| Crystal | Symmetry | experimental value | Method | Result |
|---|---|---|---|---|
| orthorhombic platinum monogermanide | - | a = 5.732, b = 3.701, c = 6.088 Å (diffraction, on the paper's own axes) | B3LYP | lattice constant a 5.929 Å; lattice constant b 3.745 Å; lattice constant c 6.243 Å |
| NbVCu2Ge4 | P4mm | - | DFT (PBEsol) | lattice constant a 3.624 Å; lattice constant c 8.703 Å; density 8.158 g/cm³; mean distance to the nearest neighbour 2.527 Å |